tavorite LiMn(PO$_4$)(OH) was studied in r²SCAN+U, where its average electron effective mass equals 2.10 m_0.
Within LDA, rock salt GaN (remark: doubtful: the pseudopotential, basis or grid may have caused an error; without LO-TO splitting) is found to have a highest optical phonon frequency at Γ of 316 cm-1. Experimentally, GaN (F-43m) has a highest zone-centre phonon of 552 cm⁻¹.
PbB$_2$Cl$_8$ in C2/c was studied in r²SCAN+rVV10, where its ΔE$_{hull}$ equals 38 meV per atom, its E$_{coh}$ per atom equals 3.60 eV/atom, its volumetric mass density equals 3.19 g/cm^3 and its E$_{form}$ (SOC) equals -1.184 eV/atom.
K$_2$Mg(SO$_4$)$_2$·6H$_2$O in P2$_1$/c was studied in r²SCAN, where its maximum phonon frequency equals 3529 cm-1, its ω$_{LO}$,max at Γ equals 3529 cm-1, its first moment of the normalized phonon density of states equals 928 cm-1, its θ$_D$ (from mean phonon frequency) equals 1779 K, its widest gap in the phonon density of states equals 1604 cm-1 and its zero-point vibrational energy (ZPVE) equals 172.5 meV per atom.
Within r²SCAN+rVV10, Ag$_4$P$_3$ in P1 is found to have a V/N of 18.1 Å^3/atom.
P-type transport in Pt(SO$_4$)$_2$ in C2/m was studied in HSE06 with spin–orbit coupling (remark: The holes are so heavy that they may hop rather than move in bands, which the calculation assumes), where its maximum S²σ/τ at 300 K equals 15 ×10¹⁰ W/(m K² s), its maximum S²σ/τ at 600 K equals 16 ×10¹⁰ W/(m K² s) and its maximum S²σ/τ at 900 K equals 15 ×10¹⁰ W/(m K² s).
V$_6$C$_3$N$_2$ in C2/m was studied in PBEsol, where its bulk modulus K equals 267 GPa.
MnCo$_2$Ga$_8$ in Cmmm was studied in r²SCAN (remark: the magnetic order is undecided), where its highest magnetic moment on any atom equals 2.91 μ_B, its spontaneous magnetization equals 0.00 T, its absolute spin polarisation at the Fermi level equals 0.00 % and its energy of the lowest non-ferromagnetic order relative to the ferromagnetic state equals -2 meV per magnetic atom.
Within r²SCAN+rVV10, TlGeCl$_2$F in P2$_1$/m is found to have a ΔE$_{hull}$ of 65 meV per atom, an E$_{coh}$ per atom of 3.40 eV/atom, a volumetric mass density of 4.43 g/cm^3 and an E$_{form}$ (SOC) of -1.377 eV/atom.
Within r²SCAN, Rb4SrF6 in R-3c is found to have an electric field gradient V$_{zz}$ at Sr of -0.25 ×10²¹ V/m², a η$_Q$(Sr) of 0.00, a size of the Sr NMR quadrupolar coupling C$_Q$ of 1.87 MHz, a highest Sr NQR frequency of 0.312 MHz, an electric field gradient V$_{zz}$ at F of -0.67 ×10²¹ V/m² and a η$_Q$(F) of 0.87.
C$_{22}$H$_{16}$CoN$_{14}$S$_2$ in P$\bar{1}$ was studied in r²SCAN+rVV10, where its ⟨q$_{Bader}$⟩(Co) equals 1.42 e, its ⟨q$_{Bader}$⟩(C) equals 0.49 e, its ⟨q$_{Bader}$⟩(N) equals -1.04 e, its ⟨q$_{Bader}$⟩(H) equals 0.13 e and its ⟨q$_{Bader}$⟩(S) equals 0.11 e.
The hydrogen interstitial (H$_{i}$) in YSnF$_7$ in P2$_1$/c was studied in HSE06, where its E(-/+) - E$_{VBM}$ equals 5.81 eV and its E$_{CBM}$ - E(-/+) equals 1.86 eV.
Within r²SCAN, the (001) surface of Mg2CoIr5B2 in P4/mbm (ending in half a plane of Mg2CoB2 over 5 Ir) is found to have a work function φ of 4.03 eV.
A neutral vacancy on the chromium sublattice (V$_{Cr}$) in orthorhombic YCrO$_3$ (Cr-rich) was studied in r²SCAN+U, where its E$_f$ equals 7.13 eV.
Within r²SCAN, K$_4$UO$_2$(PO$_4$)$_2$ in P4$_2$/nmc is found to have an average QTAIM atomic volume of K of 20.2 Å^3, an average QTAIM atomic volume of U of 14.7 Å^3, an average QTAIM atomic volume of P of 2.9 Å^3 and an average QTAIM atomic volume of O of 17.6 Å^3.
BiCu6O8 in Fm-3m was studied in r²SCAN+U, where its density of states at the Fermi level with spin-orbit coupling equals 0.05 per eV per atom.
a trigonal La$_2$O$_2$Se(0001)/cubic GeTe(100) heterostructure, coincidence cell 2 was studied in r²SCAN+rVV10 with HSE06 band edges, where its band offset VBM(film) − VBM(substrate) equals -1.62 eV and its band offset CBM(film) − CBM(substrate) equals 1.36 eV.
P-type transport in Bi$_2$Se$_2$S in R$\bar{3}$m was studied in r²SCAN with spin–orbit coupling (remark: The undoped crystal's own electrons and holes change the coefficient by 10 μV/K or more up to 10¹⁸ per cm³ at 300 K, up to 10¹⁹ at 600 K and up to 10²⁰ at 900 K, and the second set's often at heavier doping and lower temperature too. Those values, of which some even have their sign reversed, hang on the gap, and on giving electrons and holes the same relaxation time. r2SCAN usually makes a gap too narrow. HSE06 gives these bands a gap of 0.13 eV), where its maximum S²σ/τ at 300 K equals 17 ×10¹⁰ W/(m K² s) and its maximum S²σ/τ at 600 K equals 38 ×10¹⁰ W/(m K² s).
HfZrCuSi$_4$ in Cmcm was studied in r²SCAN, where its bulk modulus K equals 137 GPa.
Within r²SCAN+DMFT at 600 K with a fixed double counting, Mn$_3$ZnC in Pm$\bar{3}$m is found to have a magnetic-ion PDOS normalized to the total DOS at the poorer DMFT gap edge (0 when the gap is absent or determined by a wide band) of 0.00 % and a DMFT lasting moment m averaged over the Mn sites of 2.24 μ_B.
Within r²SCAN, Sr$_2$Pd$_2$Ag$_3$ in C2/m is found to have an ε$_2$ at 3 eV excluding the intraband (Drude) term of 7.3 and an ε$_2$ at 5 eV excluding the intraband (Drude) term of 4.2.
AgCu$_2$TaS$_4$ in P$\bar{4}$2m was studied in r²SCAN, where its static dielectric constant equals 5.7.
Cr2O3F in Imma was studied in r²SCAN+U, where its net magnetization equals 0.83 Bohr magnetons per atom.
GaAlB3N5 in R3m (at 5 GPa) was studied in PBEsol, where its frequency of the lowest Γ-point optical mode (negative values denote imaginary frequencies) equals 122.9 cm-1, its orientation-averaged phonon thermal conductivity at 300 K equals 66.64 W/m·K, its κ$_{lat}$ ⊥ c at 300 K equals 87.94 W/m·K and its mean κ$_{lat}$ of the monoisotopic crystal at T = 300 K equals 71.18 W/m·K.